DFT results

crystal  symmetry  method  remark  result  lab value
CaPdAs  Pnma  r2SCAN meta-GGA  -  magnetic moment per atom 0.00 μB/atom  -
zincite (ZnO)  -  PBEsol on HSE06 bands + spin-orbit coupling  -  isotropic average of the electron mobility at room temperature 313.3 cm² V⁻¹ s⁻¹; basal-plane electron mobility at room temperature 337.6 cm² V⁻¹ s⁻¹; c-axis electron mobility at room temperature 264.7 cm² V⁻¹ s⁻¹; mean electron mobility in the plane of strain at room temperature 337.6 cm² V⁻¹ s⁻¹; electron mobility perpendicular to the strained plane at room temperature 264.7 cm² V⁻¹ s⁻¹  electron mobility 200 cm²/(V s) (wurtzite, bulk), electron mobility 150 cm²/(V s) (hexagonal, single crystal, 9.3e+16 carriers per cm³, in the basal plane, Hall mobility, hydrothermal, n-type), electron mobility 170 cm²/(V s) (wurtzite, single crystal, along c, 300 K, Hall mobility)
hexagonal Co6 Ta1 W1  P-6m2, no. 187  EAM (force field)  -  c11 127.9 GPa; c12 388.0 GPa; c13 144.2 GPa; c33 355.1 GPa; c44 47.18 GPa  -
crystal of germanium grown at 650 °C with gallium impurities at a density of 10^20.2 cm⁻³  -  VASP (PBEsol)  an upper limit  log10 of the compensating charge density in cm⁻³ 12  -
tetragonal Bi1 O4 Ta1  I41/amd, no. 141  HSE06 hybrid DFT  -  calculated electronic band gap 3.99 eV  Bi1 O4 Ta1 (P-1): band gap 3.06 eV (powder, UV-vis diffuse reflectance)
monoclinic Ga2 I4 Zn1  P21, no. 4  r2SCAN+rVV10  -  volume per atom 35.1 Å^3/atom  -
tetragonal Cd1 O2 Pb1  P4mm, no. 99  DFT-LDA  doubtful  m_h* (harmonic average over directions) 0.660 m0  -
monoclinic Ga2 Te3  Cc, no. 9  DFT (PBE)  -  density 5.26 g/cm³; energy relative to the most stable decomposition products -1 meV atom⁻¹; cohesive energy per atom 2.82 eV atom⁻¹  Ga2 Te3 (F-43m): cohesive energy 3.04 eV per atom (heats of formation); Ga2 Te3 (α, F-43m): density 5.57 g/cm³ (300 K)